Calculated properties

According to r2SCAN, Rh<sub>5</sub>Zn<sub>2</sub>SiB<sub>2</sub> (P4/mbm) has a formation enthalpy of -0.56 eV atom⁻¹.
According to r2SCAN, La<sub>3</sub>Ag<sub>5</sub>Al<sub>6</sub> (Pmmn) has a mean Bader effective charge Q<sub>B</sub> of La of 1.39 e, a mean Bader effective charge Q<sub>B</sub> of Ag of -1.36 e and a mean Bader effective charge Q<sub>B</sub> of Al of 0.44 e.
According to r2SCAN, epsilon1-copper germanide (Pmmn) (+2.4% strain applied along the [010] axis) has an a-axis lattice constant of 4.154 Å, a cell parameter along the b axis of 5.364 Å, a unit-cell parameter c of 4.480 Å, a mass per unit volume of 8.757 g/cc, a mean NN distance of 2.565 Å and a shortest Ge–neighbor distance in the first coordination shell of 2.564 Å. Experiment gives Cu3Ge (Pmmn) a = 4.2 Å (on the paper's own axes).
According to r²SCAN+rVV10, glassy Al<sub>2</sub>O<sub>3</sub>-Y<sub>2</sub>O<sub>3</sub>-SiO<sub>2</sub>-HfO<sub>2</sub> (23.1 mol% SiO<sub>2</sub>, 13.2 mol% Y<sub>2</sub>O<sub>3</sub> and 11.6 mol% HfO<sub>2</sub>, balance Al<sub>2</sub>O<sub>3</sub>) (remark: a learned potential made the glass) has a mass density ρ<sub>m</sub> of 3.940 g/cc, an elastic modulus of 129 GPa, a mean coordination of the cations of 4.91, an average nearest-neighbor bond length of 1.921 Å and a formation energy per atom of -3.33 eV atom⁻¹.
According to r2SCAN, WNi<sub>3</sub>Rh (P2<sub>1</sub>/m) has a mean atomic volume of 12.1 Å³/atom.
According to PET-OMat-S (machine-learned potential), TiMo3 (Cmcm) has a formation enthalpy of -0.10 eV atom⁻¹.
According to r2SCAN, a (110) slab of KSi<sub>2</sub>N<sub>3</sub> (Cmc2<sub>1</sub>) has a surface ionization potential of 3.29 eV.
According to LDA+SOC, NbMn<sub>2</sub>Ga (Fm-3m) (AFM, alternating (110) planes) has a DOS near E<sub>F</sub> (about ±0.4 eV) of 1.004 states/eV per atom, a highest spin magnetic moment among all atomic sites of 1.032 Bohr magnetons and a largest single-atom μ<sub>orb</sub> (magnitude) of 0.011 Bohr magnetons.